Calculated properties

ordered CsSrAs₀.₅P₀.₅ (No. 99) | r²SCAN+rVV10 | formation enthalpy: -0.98 eV per atom
F₈Pb₂V (No. 12) | r²SCAN+U | nearest-neighbour bond length d(V–F): 1.77 Å | nearest-neighbour bond length d(Pb–F): 2.35 Å
C₄H₁₆Cl₄CuN₂O₂ (No. 15) | r²SCAN+rVV10 | effective valence band density of states (300 K): 2.8e+20 per cm³ | splitting between the top valence band and the next same-spin band: 0.00 eV | ΔE to VB top of opposite spin: 0.08 eV
AlCCo₂Fe (No. 123) | r2SCAN meta-GGA | average Bader charge of Fe: 0.01 e | average Bader charge of Co: -0.20 e | average Bader charge of Al: 1.62 e | average Bader charge of C: -1.23 e
Lu2MgS4 (Fd-3m) | r2SCAN meta-GGA | E_above_hull: 0.0 meV/atom | atomisation energy per atom: 5.32 eV per atom | ρ: 5.08 g/cm3
Ni₉O₁₀Zn (No. 2), 600 K | r²SCAN+U | size of cubic forces relative to harmonic forces in per cent for classical thermal motion: 24 | 4ph percentage of the scattering rate of heat-carrying modes: 12
Sr2Pd6As (C2/m) | r2SCAN meta-GGA | average interband dielectric loss factor ε″ over the 800–2500 nm band: 30
PuO3 (Pm-3m) | r²SCAN+U | nearest-neighbour bond length d(Pu–O): 2.05 Å
Bi2ScInO6 (R3) | r2SCAN meta-GGA | frequency of the strongest IR mode: 222 1/cm | infrared intensity I_IR of the strongest IR-active phonon: 2456 km/mol | total integrated IR intensity: 10530 km/mol | frequency of the highest polar LO mode: 645 1/cm
MnO₆RbWY (No. 4) | r²SCAN+U | nearest-neighbour bond length d(W–O): 1.79 Å | nearest-neighbour bond length d(Mn–O): 2.04 Å | nearest-neighbour bond length d(Y–O): 2.23 Å | nearest-neighbour bond length d(Rb–O): 2.77 Å
AuBr₃I₂Rb₆ (No. 12) | r²SCAN+rVV10 | average QTAIM atomic volume of Rb: 30.1 Å³ | average QTAIM atomic volume of Au: 55.1 Å³ | average QTAIM atomic volume of I: 61.8 Å³ | average QTAIM atomic volume of Br: 49.7 Å³
Ho₃Li₄S₈Tm (No. 166) | r2SCAN meta-GGA | E_above_hull: 0.0 meV/atom | ρ: 4.92 g/cm3
BaBi₂Mg₂ (No. 164), K at the Ba position (K_Ba) | r²SCAN+rVV10 with HSE06 band edges | ε(0/1-) − E_v: 0.02 eV | E_c − ε(0/1-): 1.10 eV
Sr2Pb3O8 (C2/m) | r2SCAN meta-GGA | C46: -0.6 GPa
Al₂B₂CaO₇ (No. 167), electrons in the conduction band | r²SCAN+SOC | maximum power factor divided by relaxation time at 300 K: 3.1 ×10¹⁰ W/(m K² s) | maximum power factor divided by relaxation time at 600 K: 8.1 ×10¹⁰ W/(m K² s) | maximum power factor divided by relaxation time at 900 K: 14 ×10¹⁰ W/(m K² s)
Mg₃Ti₂Zr₂ (No. 65) | r2SCAN meta-GGA | average Bader charge of Mg: 0.32 e | average Bader charge of Zr: -0.61 e | average Bader charge of Ti: 0.13 e
Cl₆PbTlTm (No. 163) | r²SCAN+rVV10 | valence-band separation E_v1 − E_v2: 0.00 eV
CuSScSe₂Sr (No. 63), La at the Sr position (La_Sr) | HSE06 hybrid DFT (remark: further charges may be stable) | ε(1+/0) − E_v: 1.59 eV | E_c − ε(1+/0): 0.03 eV
ordered Sn₀.₅Ge₀.₂₅Si₀.₂₅ (No. 25), [010] axis strained uniaxially by -0.75% | BLYP | cell volume per atom: 30.9 Å3/atom
FeO₁₀Se₄ (No. 30) | r²SCAN+U | electron band mass: 2.50 mₑ
BaMg₃N₄Ti (No. 8) | r2SCAN meta-GGA | magnetic moment: 0.00 μ_B/atom
MoTa₃ (No. 11) | r2SCAN meta-GGA | hyperbolic bandwidth: 0.00 eV | average interband dielectric loss factor ε″ over the 800–2500 nm band: 44
monoclinic As2Se3 (P21/c) | r²SCAN+D3(BJ) | lattice parameter a: 4.340 Å | lattice constant b: 9.996 Å | c lattice constant: 12.78 Å | ρ: 4.908 g/cm3 | mean distance to the closest neighbouring atom: 2.406 Å | β angle of the conventional unit cell: 109.3 °; vs measured: a = 4.284 Å (X-ray diffraction, on the paper's own axes), density = 4.85 g/cm³ (monoclinic, single crystal, 293 K)
Al₂CoHf (No. 63) | r2SCAN meta-GGA | modulus of rigidity (G): 83 GPa | elastic modulus (E): 210 GPa